Task: estimate the r2SCAN meta-GGA result for Cu2AuGaSe4 (I-42m).
Answer: a 5.669 Å, lattice parameter c 11.06 Å, mass density 6.631 g/cm^3, average nearest-neighbour interatomic distance 2.411 Å and average nearest-neighbor distance around Se (CN = 4) 2.437 Å

Q: What does HSE06+D3 give for AlIn3Br12 (C2)?
A: The a is 13.27 Å, the b lattice parameter is 11.60 Å, the lattice parameter c is 6.685 Å, the mass density is 4.365 g/cm^3, the average nearest-neighbour interatomic distance is 2.607 Å and the β (conventional cell) is 100.2 °.

Q: What does r2SCAN meta-GGA give for CaLa3Te4 (P63/mmc)?
A: The a is 4.526 Å and the lattice parameter c is 30.73 Å.

Task: estimate the HSE06 hybrid DFT result for S substituting for O (3-fold site) in fergusonite LuNbO4 (C2/c) (1 in 16).
Answer: a 7.123 Å, b lattice parameter 11.13 Å, lattice parameter c 5.105 Å, mean separation between the doped site and its nearest neighbour (NN) 2.331 Å and ΔV/V (per-atom volumes) 5.089 %

Q: What does HSE06 hybrid DFT give for Tl2Cu2ZrSe4 (C2/m) ((001) biaxial strain, ε = -1%)?
A: The a is 14.29 Å, the b lattice parameter is 3.900 Å, the lattice parameter c is 8.023 Å, the mass density is 7.383 g/cm^3, the average nearest-neighbour interatomic distance is 2.639 Å and the shortest Se–neighbor distance in the first coordination shell is 2.429 Å.

Task: estimate the DFT (PBEsol) result for Al2AsSb (P3m1).
Answer: a 4.177 Å, lattice parameter c 6.889 Å, mass density 3.999 g/cm^3 and average nearest-neighbour interatomic distance 2.521 Å

Task: estimate the SCAN result for K2Ce(PO4)2 (I41/amd).
Answer: a 6.837 Å and lattice parameter c 17.671 Å
In the lab, it shows a = 7.032, c = 16.68 Å (diffraction).

Q: What does vdW-DF2 give for calcite-type MnCO3?
A: The a is 4.866 Å and the lattice parameter c is 15.954 Å.
Experimentally, MnCO3 (R-3c) has a = 4.777, c = 15.66 Å (rhodochrosite, synthetic).

Task: estimate the revPBE+D3 result for CaC2-type LuC2 (I4/mmm).
Answer: a 3.527 Å and lattice parameter c 6.010 Å
Measurements on it find a = 3.563, c = 5.964 Å (CaC2 type, 297 K, neutron diffraction).

Task: estimate the DFT (PBEsol) result for a (11-20) film of MgCN2 (about 8 Å thick).
Answer: a 5.077 Å, b lattice parameter 5.649 Å, average nearest-neighbour interatomic distance 1.448 Å and thickness excluding van der Waals radii 6.586 Å

Task: estimate the DFT-LDA result for BaNiF4 (Cmc21).
Answer: a 4.069 Å, b lattice parameter 13.938 Å and lattice parameter c 5.634 Å
As measured, it has a = 4.14 Å (on the paper's own axes).

Task: estimate the DFT (PBEsol) result for MgTiF6 (R-3).
Answer: a 5.442 Å, lattice parameter c 13.35 Å, mass density 2.709 g/cm^3 and average nearest-neighbour interatomic distance 1.881 Å